Ba3IrMn2O9 (R-3m) by r²SCAN+U => volume 13.4 Å³ per atom
SbSi2Ti5 (I4/mcm) by r2SCAN meta-GGA => volume 16.4 Å³ per atom
Mg3PdY4 (P4/mmm) by r2SCAN meta-GGA => volume 25.9 Å³ per atom
InO3Sb (Pna2_1) by DFT (PBEsol) => volume 13.7 Å³ per atom
Au4BaZn6 (P-6m2) by r2SCAN meta-GGA => volume 18.7 Å³ per atom
La2Ir3Ge (R-3m) by r2SCAN meta-GGA => volume 19.1 Å³ per atom
HfN2TeTh (I-4m2) by r2SCAN meta-GGA => volume 20.6 Å³ per atom
Ca2Rh3Zn (R-3m) by r2SCAN meta-GGA => volume 17.6 Å³ per atom
Ba3BiO (Pm-3m) by r²SCAN+rVV10 => volume 31.7 Å³ per atom
α-elemental tin (Fd-3m) by HSE06 hybrid DFT => volume 35.2 Å³ per atom [experiment: volume = 34.19 Å³/atom (diffraction)]
MgSO4 (Cmcm), at 7.5 GPa by DFT-LDA => volume 9.7 Å³ per atom [experiment: MgSO4 (Cmcm) at ambient pressure: volume = 10.96 Å³/atom (4 K, diffraction)]
Co3FeZn4 (P4/mmm), (001) biaxial strain, ε = +1.5% by r2SCAN meta-GGA => volume 12.4 Å³ per atom
RuInSn (P4/nmm) by r2SCAN meta-GGA => volume 20.4 Å³ per atom
C3Cr4Ge3Mo2 (C2/c) by r2SCAN meta-GGA => volume 12.4 Å³ per atom
MnTe4Ti (P2/m) by r²SCAN+rVV10 => volume 27.2 Å³ per atom
N32Nb3Ta3Ti26 (R3m) by r2SCAN meta-GGA => volume 9.7 Å³ per atom